DFT results

compound; space group; system; method; remark; result; lab value
orthorhombic Al2CoZr; Cmcm, No. 63; -; r²SCAN; -; computed electronic band gap 0.00 eV; -
rhombohedral Cu3O2; R-3m, No. 166; -; r²SCAN; -; magnetic moment 0.19 μ_B/atom; -
monoclinic VK3O3S; P21/m, No. 11; electron carriers; HSE06+SOC; The electrons are so heavy that they may hop rather than move in bands, which the calculation assumes; "absolute Seebeck coefficient S(T = 600 K) at doping level N = 1e+18 cm⁻³ -794 uV/K; absolute Seebeck coefficient S(T = 600 K) at doping level N = 1e+19 cm⁻³ -595 uV/K; absolute Seebeck coefficient S(T = 600 K) at doping level N = 1e+20 cm⁻³ -397 uV/K; absolute Seebeck coefficient S(T = 600 K) at doping level N = 1e+21 cm⁻³ -198 uV/K"; -
rhombohedral PdF3 (palladium trifluoride); R-3c, No. 167; -; HSE; -; maximum absolute site-projected moment within Pd spheres 0.75 Bohr magnetons; PdF3 (R-3): ordered moment = 1.75 μB (powder, for Pd, neutron diffraction)
monoclinic C7H4BrN3O2; P21/c, No. 14; -; r2SCAN+rVV10; -; "per-atom electron population of the occupied C(2p) states 2.4; carbon 2p band centre (filled states only, valence band top at zero) -5.48 eV; per-atom electron population of the occupied H(1s) states 0.5; hydrogen 1s band centre (filled states only, valence band top at zero) -7.11 eV; per-atom electron population of the occupied O(2p) states 4.4; oxygen 2p band centre (filled states only, valence band top at zero) -3.91 eV"; -
half-Heusler BiRhHf; -; -; GGA-PBEsol; -; formation energy per atom -0.66 eV atom⁻¹; -
monoclinic GaNbO4 (gallium niobate); C2/m, No. 12; oxygen vacancy hopping, ion charge: -2, path: the easiest that leads in all three directions; r2SCAN on a learned potential's paths; -; migration barrier E_m for 3D percolation 1.88 eV; -
ZrRh3(100) (Pm-3m)/palladium disulfide (001) (Pbca) stack; -; -; r2SCAN+rVV10; this method failed a lab check: work of separation; work of separation 2.41 J/m2; -
Sr2MnTe2F2; P-4m2; -; r2SCAN shifted to the HSE06 gap; -; "refractive index perpendicular to the c axis at 589 nm 2.45; RI at 589 nm (along c) 2.29"; -
Ca5Te4Se; Immm; at 300 K; r2SCAN+rVV10; -; "force from third-order IFCs as % of that from second-order IFCs at classical thermal displacements 20; % of heat-carrying phonon scattering from 4ph processes 10; coherence contribution to lattice thermal conductivity in percent 3"; -
hexagonal TiV2Se4Te2; P-6m2, No. 187; -; LDA; doubtful: the smearing may have much effect on the result; magnetic moment 0.12 μ_B/atom; -
Y2C3N6; C2/m; -; mTASK; -; computed electronic band gap 4.28 eV; -
Cs3HoF6; C2/m; -; HSE; 4f levels left out; computed electronic band gap 8.14 eV; -
hexagonal CuPdLa2Ge2(11-20); P-6m2, No. 187; 4.3 Å thick film; LDA; -; computed electronic band gap 0.00 eV; -
rhombohedral In4AuCu2; R-3m, No. 166; -; r²SCAN; -; worst-axis ρ_0λ 13.1 ×10⁻¹⁶ Ω m²; -
La2Pd2Si; C2/c; -; r²SCAN; -; Fermi-level density of states 0.31 per eV per atom; -
orthorhombic Co5La; Imma, No. 74; -; r²SCAN; -; "average La Bader charge 1.39 e; average Co Bader charge -0.28 e"; -
orthorhombic RuFeMn2; Pmm2, No. 25; P = 4 GPa; PET-OMat-S (machine-learned potential); -; lowest zone-centre optic mode frequency (negative when imaginary) 153.2 cm⁻¹; -
monoclinic SrSeO3 (strontium selenite); P21/m, No. 11; lithium on the strontium site (LiSr), at the allowed chemical potentials that minimize its formation energy; r2SCAN with HSE06 band edges; further charges may be stable; "charge-state 0 formation energy (E_F at the VB maximum) 1.76 eV; charge-state -1 formation energy (E_F at the VB maximum) 3.04 eV"; -
orthorhombic Al6Ag2NiMo; Amm2, No. 38; -; HISS; -; density of electronic states g(E) within roughly 0.2 eV on either side of the Fermi level 0.171 states/eV per atom; -
trigonal CaI2 (calcium iodide); P-3m1, No. 164; -; rVV10; -; formation energy per atom -1.64 eV atom⁻¹; formation enthalpy = -128.49 kcal/mol (298 K)
trigonal PdAgSrF6; P-31c, No. 163; -; r²SCAN; -; magnetic moment 0.11 μ_B/atom; -
hexagonal CoFe3Ta2(10-10); P63/mmc, No. 194; 12.2 Å thick film; LDA; doubtful; vacuum work function 4.14 eV; -
monoclinic Ga2In4Sr3As6(001); P2/m, No. 10; -; r²SCAN; -; surface energy 0.46 J/m2; -
monoclinic NbTlOBr4; C2, No. 5; -; r2SCAN+rVV10; -; K_0 21 GPa; -
Hf2ZrRu3; P4/mmm; -; r²SCAN; -; formation energy per atom -0.81 eV atom⁻¹; -
praseodymium(III) oxide (0001) (P-3m1)/praseodymium oxyselenide (0001) (P-3m1) stack; -; -; r2SCAN+rVV10; -; "work of separation 2.44 J/m2; closest atomic contact across the interface 2.37 Å; dipole potential step across the interface -0.313 eV"; -
monoclinic AlGaS3(110); Cm, No. 8; -; r2SCAN+rVV10; -; surface energy 0.66 J/m2; -
tetragonal Al2Co3Mo; P4/mmm, No. 123; -; r²SCAN; -; "interband contribution to ε_2 at 0.5 eV 37; interband contribution to ε_2 at 0.75 eV 38; interband contribution to ε_2 at 1 eV 35; interband contribution to ε_2 at 1.25 eV 26; interband contribution to ε_2 at 1.5 eV 28; interband contribution to ε_2 at 2 eV 20"; -
tetragonal ZnCs2SiTe4; I-42m, No. 121; -; r2SCAN+SOC; -; V/N 37.5 Å³/atom; -
rhombohedral PbHgO3; R3c, No. 161; -; GGA-PBEsol; -; "Hill shear modulus 44.38 GPa; E_Hill 118.9 GPa; elastic stiffness c11 221.8 GPa; elastic stiffness c12 125.0 GPa; elastic stiffness c13 87.70 GPa; elastic stiffness c33 132.3 GPa"; -
triclinic Al2Cu7O10(011); P-1, No. 2; -; r2SCAN+U+rVV10; -; surface energy 1.99 J/m2; -